Calculated properties

Compound & Space group & Case & Theory & Result & measured \\
\hline
C16H12O & P-1 & - & r²SCAN+rVV10 & ΔHf 0.0 eV/atom & - \\
Ti2VO4 & Fdd2 & - & r²SCAN+U & crystallographic density Dx 4.71 g/cm^3; ΔE vs. competing phases 49 meV per atom & - \\
CeMnAl2 & Cmcm & - & r²SCAN & imaginary dielectric function ε2 (interband only) at 3 eV 18; imaginary dielectric function ε2 (interband only) at 5 eV 8.8 & - \\
MgBeHfO₄ & Pnma & - & r²SCAN+U, scaled to measurement & photoluminescence (PL) emission energy of divalent manganese from r2SCAN with a Hubbard U correction 1.86 eV & - \\
CdSiN2 & Pna21 & - & r²SCAN & ε_inf 5.25; ionic dielectric constant 5.46; refractive index (RI) 2.29; birefringence magnitude 0.084; reflectivity below the band gap 0.154; electronic dipole polarizability 6.64 Å³ per formula unit & - \\
zinc(II) selenide & R3m & - & r²SCAN & lowest zone-centre optic mode frequency (negative when imaginary) 44.36 cm^-1; mean electronic dielectric constant ε∞ 6.351; directionally averaged long-wavelength refractive index 2.520 & ZnSe (F-43m): refractive index 2.4 (infrared); ZnSe (cubic, F-43m): electronic permittivity 5.9 \\
ilmenite-type sodium bismuthate(V) & - & - & r²SCAN & average phonon frequency of the Na atoms 184 cm^-1; average phonon frequency of the Bi atoms 150 cm^-1; average phonon frequency of the O atoms 402 cm^-1 & - \\
Os (0001) on top of lithium niobate-structured LiTaO₃ (112̄0) & - & - & r²SCAN+rVV10 & interlayer distance at the interface 1.78 Å & - \\
C₁₀H₈Cl₂AgI₂N₂ & P1̄ & (001) in-plane biaxial strain of -1.2% & r²SCAN+D3(BJ) & lattice parameter along the a axis 3.986 Å; b 8.324 Å; unit-cell parameter c 10.30 Å; crystallographic density Dx 2.905 g/cm^3; average nearest-neighbor distance 1.365 Å; shortest Cl nearest-neighbour distance 2.488 Å & - \\
Zr₃Pd₂CuZn₃ & P6̄2m & - & r²SCAN & G 46.6 GPa; E 125 GPa; Poisson's ratio 0.35; crystallographic density Dx 8.16 g/cm^3; hydrostatic bulk modulus 136 GPa; universal anisotropy index A^U 1.0 & - \\
FeIr₂Al₄ & R3̄m & - & r²SCAN & bandwidth of hyperbolic dispersion 0.00 eV; mean ε2 over 800–2500 nm (interband only, no Drude term) 35 & - \\
Ba₂WN₃ & P1̄ & - & r²SCAN & average phonon frequency of the Ba atoms 95 cm^-1; average phonon frequency of the W atoms 180 cm^-1; average phonon frequency of the N atoms 439 cm^-1 & - \\
CdBeTe₂ & I4̄2d & - & r²SCAN+rVV10 & average phonon frequency of the Cd atoms 99 cm^-1; average phonon frequency of the Be atoms 415 cm^-1; average phonon frequency of the Te atoms 114 cm^-1 & - \\
MgMo₂O₄ & Fd3̄m & - & r²SCAN+U & net magnetic moment μ 0.0 μ_B/atom & - \\
LiGaUCl6 & P-31c & - & r²SCAN+U & 300 K effective density of valence-band states NV 3e+19 cm^-3; ΔE to next VB (same spin) 0.00 eV; absolute VBM↑–VBM↓ separation 0.40 eV & - \\
FeCu₂Ga₄ & I4/mmm & - & optB86b-vdW & DOS near EF (about ±0.2 eV) 0.463 states/eV per atom & - \\
CuAuBi & P3̄m1 & - & r²SCAN+rVV10 & reflectance (λ = 450 nm) 66 %; reflectance (λ = 550 nm) 71 %; reflectance (λ = 633 nm) 75 %; reflectance (λ = 650 nm) 75 % & - \\
cubic GaN (110)/tetragonal InGaP₂ (112) [zincblende (110)] heterointerface & - & - & r²SCAN+rVV10 with HSE06 band edges & ΔEv (GaN relative to InGaP₂) -1.52 eV; ΔEc (GaN relative to InGaP₂) -0.30 eV & - \\
BiAsSe₃ & R3m & - & r²SCAN+rVV10 and r²SCAN & electron Fröhlich coupling constant 0.596; polaronic binding energy of a conduction electron 11 meV; electron polaron effective mass 0.23 m0; mean LO phonon frequency ωLO 18 meV & - \\
L12 Fe₃Pt & Pm3̄m & - & WC & DOS near EF (about ±0.4 eV) 1.206 states/eV per atom; near-EF spin polarization -43.74 %; largest local spin magnetic moment μ_spin 2.627 μB & ordered moment 2.7 μB (for Fe) \\
C₁₄H₁₄Cl₂N₂O₄Zn & C2/c & - & r²SCAN+rVV10 & atomic volume 11 A^3/atom & - \\
PdPt₄Zn₅ & P4/mmm & - & r²SCAN & 11 component of the elastic stiffness tensor in Voigt notation 314 GPa; 12 component of the elastic stiffness tensor in Voigt notation 105 GPa; 13 component of the elastic stiffness tensor in Voigt notation 163 GPa; 33 component of the elastic stiffness tensor in Voigt notation 226 GPa; 44 component of the elastic stiffness tensor in Voigt notation 86.5 GPa; 66 component of the elastic stiffness tensor in Voigt notation 61.8 GPa & - \\
Sn₅W₈O₂₂ & P6₃/m & - & r²SCAN & nearest-neighbour bond length d(W–O) 1.81 Å; nearest-neighbour bond length d(Sn–O) 2.11 Å & - \\
V₂MoSiO₆ & P1 & - & r²SCAN+U and HSE06 & strongest IR peak position 564 cm^-1; infrared intensity IIR of the strongest IR-active phonon 1176 km/mol; total IR intensity 8725 km/mol; wavenumber of the highest-lying longitudinal polar phonon 778 cm^-1 & - \\
HfPtS4 & P-3m1 & +2% biaxial strain in the (0001) plane & r²SCAN+D3(BJ) & E(ε) − E(0) 10.17 meV per atom; average of the two in-plane principal stresses (tension taken as positive) 3.873 GPa & - \\
BiGaO₂S & P4mm & - & RS-DDH & theoretical Eg 2.3 eV & - \\
alpha-SnS & Pnma & - & G₀W₀@r²SCAN, before the exciton & theoretical G0W0 band gap without excitonic effects 1.37 eV & - \\
Mn₉Co₇ & Pm3̄m & - & r²SCAN & reflectance (λ = 450 nm) 53 %; reflectance (λ = 550 nm) 50 %; reflectance (λ = 633 nm) 48 %; reflectance (λ = 650 nm) 48 % & - \\
wurtzite silicon carbide & - & - & DD-RSH-CAM & theoretical lowest direct band-gap energy E_dir 5.299 eV & SiC (cubic, F-43m): smallest direct gap 6.0 eV (300 K) \\
MoPt2-type VPt₂ & - & - & r²SCAN & net magnetic moment μ 0.0 μ_B/atom & - \\
lautite (CuAsS) & Pnma & holes & HSE06 + spin-orbit coupling & largest ratio of power factor to scattering time at 300 K 9.3 ×10¹⁰ W/(m K² s); largest ratio of power factor to scattering time at 600 K 29 ×10¹⁰ W/(m K² s); largest ratio of power factor to scattering time at 900 K 52 ×10¹⁰ W/(m K² s) & - \\
InSbS₃ & Cmc2₁ & ε_[010] = +2.4%, uniaxial & PET-OMat-S+D3(BJ) (machine-learned potential) & atomic volume 24 A^3/atom & - \\